Crystal & Symmetry & Case & Method & Remark & Result & experiment \\
\hline
Mg$_{4}$SnSe$_{6}$ & Cc, No. 9 & - & r²SCAN+rVV10 & - & V$_{zz}$(Sn) -6.82 ×10²¹ V/m²; asymmetry parameter of the electric field gradient at Sn 0.97 & - \\
Cs$_{3}$NaTc$_{2}$O$_{8}$ & C2/m, No. 12 & - & r²SCAN shifted to the HSE06 gap & - & n(589 nm) nearly ⊥ bc 1.50; refractive index along the b axis at 589 nm 1.65; 589 nm refractive index for polarization 4° off the c-axis 1.94 & - \\
Fe$_{2}$As$_{3}$Se & Pm, No. 6 & - & r2SCAN & - & volume dependence of the magnetic moment, ∂ln m/∂ln V 4.71; bulk modulus under hydrostatic loading 99.7 GPa & - \\
In$_{2}$Ge$_{3}$ & P-3, No. 147 & no spin & r2SCAN & - & atomic volume 24.7 A^3/atom & - \\
MnCuPt6 & I4/mmm & - & PBEsol+DMFT & - & calculated band gap 0.00 eV & - \\
Hg$_{3}$BeSe$_{4}$ & I-42m, No. 121 & - & r²SCAN with spin–orbit coupling & - & SOC-induced split-off energy of the valence band 0.29 eV; spin splitting of the valence band 0.00 meV; k-linear spin-splitting coefficient of the valence band 0.11 eV Å; conduction band spin-splitting energy 1 meV; coefficient α of the linear-in-k spin splitting in the conduction band 0.22 eV Å & - \\
MnPdS$_{4}$ & Imma, No. 74 & - & r²SCAN with spin–orbit coupling & - & magnetocrystalline anisotropy K 0.080 MJ/m³; magneto-crystalline anisotropy energy E$_{MCA}$ 0.058 meV per magnetic atom & - \\
SrZn2As2 & P-3m1 & C on As's site, in the growth that favours it most & r²SCAN with HSE06 band edges & - & energy of defect formation with the Fermi level at the gap centre 2.41 eV & - \\
Ti6Ni7Al16 & Fm-3m & - & r2SCAN & - & interband contribution to ε$_{2}$ at 3 eV 13; interband contribution to ε$_{2}$ at 5 eV 11 & - \\
strontium telluride & P6$_{3}$/mmc, No. 194 & +2.4% uniaxial strain along [11-20], other dimensions held & revPBE0 & - & calculated band gap 3.32 eV & unstrained SrTe (Fm-3m): smallest direct gap 3.6 eV (optical spectroscopy) \\
SnVCl$_{6}$ & P-31c, No. 163 & - & r²SCAN+U+rVV10 & - & electron density-of-states effective mass 1.0 m₀; effective DOS N$_{c}$ (T = 300 K) 2.6e+19 cm^-3; splitting between the lowest CB and the next like-spin CB 0.13 eV; effective mass of holes 15 m₀; hole density-of-states effective mass 12 m₀; effective valence band density of states (300 K) 1e+21 cm^-3 & - \\
MgCdZn$_{2}$O$_{4}$ & I-42m, No. 121 & neutral Mg on the Zn site, 32-atom cell, from the pure elements & PBEsol & - & defect formation enthalpy ΔH$_{f}$ -2.44 eV & - \\
ZnGa$_{2}$ON$_{2}$ & P3m1, No. 156 & temperature: 300 & r2SCAN & - & lattice thermal conductivity κ$_{L}$ in the c direction at 300 K from the phonon BTE with the r2SCAN functional 28.45 W/(m·K) & - \\
La3Si2O8F & C2/c & - & r2SCAN & - & rms vibrational amplitude of lanthanum along a single axis at T = 298 K 0.076 angstrom; rms vibrational amplitude of silicon along a single axis at T = 298 K 0.070 angstrom; rms vibrational amplitude of oxygen along a single axis at T = 298 K 0.091 angstrom; rms vibrational amplitude of fluorine along a single axis at T = 298 K 0.124 angstrom & - \\
lead(II) selenide & P6$_{3}$mc, No. 186 & p-type transport & HSE06 with spin–orbit coupling & - & Seebeck coefficient at 600 K and a carrier concentration of 1e+18 cm⁻³ 5 μV/K; Seebeck coefficient at 600 K and a carrier concentration of 1e+19 cm⁻³ 121 μV/K; Seebeck coefficient at 600 K and a carrier concentration of 1e+20 cm⁻³ 116 μV/K & - \\
CuPd (110) on top of corundum-structured In$_{2}$O$_{3}$ (01−12) & - & - & r²SCAN+rVV10 with HSE06 band edges & - & n-type Schottky barrier 0.22 eV & - \\
Se (10-10) with a Cu$_{3}$Au (100) overlayer & - & - & r²SCAN+rVV10 & this method failed a lab check: work of separation & work of separation W$_{sep}$ 1.84 J m⁻² & - \\
La7Zr5Os3O28 & R-3m & - & r2SCAN & - & E$_{f}$ -3.15 eV atom⁻¹ & - \\
hexagonal La2O3 & P-3m1 & Ge on La's site next to N on O's site & PBE0 & Ge_La–N_O(+6) may not be converged; the host may rearrange around N_O(+5); N_O(+5) may not be converged & binding energy for (Ge$_\text{La}$-N$_\text{O}$)$^{6+}$ from Ge$_\text{La}^{1+}$ + N$_\text{O}^{5+}$ (positive means attraction) 0.85 eV & - \\
Cs$_{5}$IO$_{6}$ & C2/m, No. 12 & - & r2SCAN & - & energy above the convex hull 0.0 meV/atom; cohesive energy (E$_{coh}$) 3.08 eV atom⁻¹; crystal density 5.36 g/cm³; formation enthalpy with spin-orbit coupling -1.269 eV atom⁻¹ & - \\
Fe$_{2}$AlB$_{2}$ MAB phase & - & - & r2SCAN & - & shear modulus μ 157 GPa; elastic modulus (E) 383 GPa; Poisson's coefficient ν 0.22; crystal density 5.88 g/cm³; bulk modulus under hydrostatic loading 231 GPa; universal anisotropy 0.04 & shear modulus 107.7 GPa (298 K, mechanical resonance), Young's modulus 264.5 GPa (298 K, mechanical resonance), Poisson's ratio 0.23 (polycrystal, 298 K, resonance), bulk modulus 162.4 GPa (298 K, mechanical resonance) \\
SrCa$_{5}$Ga$_{6}$ & Cmmm, No. 65 & - & r2SCAN & - & mean atoms-in-molecules (AIM) basin volume for Sr 20.1 Å³; mean atoms-in-molecules (AIM) basin volume for Ca 15.0 Å³; mean atoms-in-molecules (AIM) basin volume for Ga 34.3 Å³ & - \\
K$_{5}$CuSb$_{2}$ & R-3m, No. 166 & - & r²SCAN with spin–orbit coupling & The undoped crystal's own electrons and holes change the coefficient by 10 μV/K or more up to 10¹⁸ per cm³ at 900 K, and the second set's often at heavier doping and lower temperature too. Those values hang on the gap, and on giving electrons and holes the same relaxation time. r2SCAN usually makes a gap too narrow. HSE06 gives these bands a gap of 1.34 eV & Seebeck coefficient at zero doping and T = 900 K -680 μV/K & - \\
HfCuIn & P6$_{3}$mc, No. 186 & - & r2SCAN & - & interband contribution to ε$_{2}$ at 0.5 eV 2.1; interband contribution to ε$_{2}$ at 0.75 eV 32; interband contribution to ε$_{2}$ at 1 eV 25; interband contribution to ε$_{2}$ at 1.25 eV 25; interband contribution to ε$_{2}$ at 1.5 eV 32; interband contribution to ε$_{2}$ at 2 eV 16 & - \\
PrRh2Si2 & I4/mmm, #139 & - & r2SCAN & metallic, and in good metals electrons carry most of the heat & Pugh's ratio B/G 1.63; compressional wave velocity 5.81 km/s; sound velocity v$_{T}$ (shear mode) 3.38 km/s; mean sound speed 3.75 km/s; Debye temperature (Θ$_{D}$) 433 K; minimum lattice thermal conductivity 1.1 W/(m·K) & - \\
YGaIrO$_{6}$ & P-31c, No. 163 & at 600 K & r2SCAN & - & a-axis lattice thermal conductivity 3.8 W/(m·K); lattice thermal conductivity κ$_{l}$ in the b direction 3.8 W/(m·K); lattice thermal conductivity along the c axis 3.1 W/(m·K) & - \\
In$_{3}$O$_{3}$(PO$_{4}$) & R3m, No. 160 & - & r2SCAN & - & in-plane (ab) hole effective mass 3.9 m₀; hole effective mass along the c axis 6.4 m₀ & - \\
Sr$_{2}$AgZn$_{2}$ & C2/m, No. 12 & - & r2SCAN & - & reflectance at 450 nm 64 %; reflectance at 550 nm 69 %; reflectance at 633 nm 70 %; reflectance at 650 nm 70 % & - \\
cubic hafnium(IV) nitride & I-43d, No. 220 & at 600 K & r2SCAN & - & κ$_{L}$ 3.6 W/(m·K); lattice thermal conductivity κ$_{l}$ in the absence of isotopic disorder 3.8 W/(m·K); phonon thermal conductivity for a grain size of 100 nm 3.3 W/(m·K); lattice thermal diffusivity 1.0 mm²/s; heat capacity at constant volume (C$_{v}$) 3.55 MJ/(m³ K); anharmonic phonon linewidth as a percentage of phonon frequency (weighted by heat capacity) 3.1 & - \\
Na6TiI8 & R-3m & - & r²SCAN+U+rVV10 & - & energy above the convex hull 10 meV/atom; crystal density 3.91 g/cm³; formation enthalpy with spin-orbit coupling -1.356 eV atom⁻¹ & - \\
strontium lutetium oxide & Cmcm, No. 63 & Sr vacancy diffusion, ion charge: 2, path: the easiest & HSE06 on a learned potential's paths & - & activation energy for migration 1.18 eV & - \\
LaSb3Te6 & P21/m & Sn on Sb's site, site 2e at 0.61 0.25 0.14, in the growth that favours it most & r²SCAN+rVV10 with HSE06 band edges & - & energy of defect formation with the Fermi level at the gap centre 0.05 eV & - \\